Computed values

| crystal | symmetry | case | theory | Sommerfeld coefficient γ [mJ/(mol K²)] | measured |
|---|---|---|---|---|---|
| BaMoN2 | P4/nmm | - | PBEsol+DMFT | 14.056 | - |
| tetragonal In₅Ru₄Fe | P4/mmm | P = 10 GPa | PBEsol+DMFT | 57.68 | - |
| tetragonal Al₂TiSi | I4/mmm | - | PBEsol+DMFT | 5.280 | - |
| monoclinic MoNbTi₂Se₈ | Cm | biaxially strained by +1.5% in the (100) plane, cell otherwise fixed | PBEsol+DMFT | 38.05 | - |
| tetragonal ZrTi₄N₄ | I4/m | - | PBEsol+DMFT | 10.485 | - |
| hexagonal molybdenum phosphide (MoP) | - | [112̄0]–[11̄00] shear strain: +2.25% | PBEsol+DMFT | 2.008 | MoP (P-6m2): Sommerfeld coefficient = 2.38 mJ/(mol K²) (from the heat capacity, on a single crystal) |
| NbTi2Te6 | C2/m | sheet, 2 layers | PBEsol+DMFT | 16.173 | - |
| hexagonal AlPd₂Y | P6₃/mmc | biaxially strained by +2% in the (0001) plane, cell otherwise fixed | PBEsol+DMFT | 4.708 | - |
| CrB-type vanadium monoboride (VB) | - | - | PBEsol+DMFT | 1.784 | - |
| RuGe2 | Pnnm | on the lattice of PtGe2 | PBEsol+DMFT | 0.534 | - |
| Sc3RhCo2 | P4/mmm | (101) surface, 8.9 Å film | PBEsol+DMFT | 21.432 | - |
| CoNi2Cu2Al5 | P4mm | (110) surface, 4.1 Å film | PBEsol+DMFT | 12.54 | - |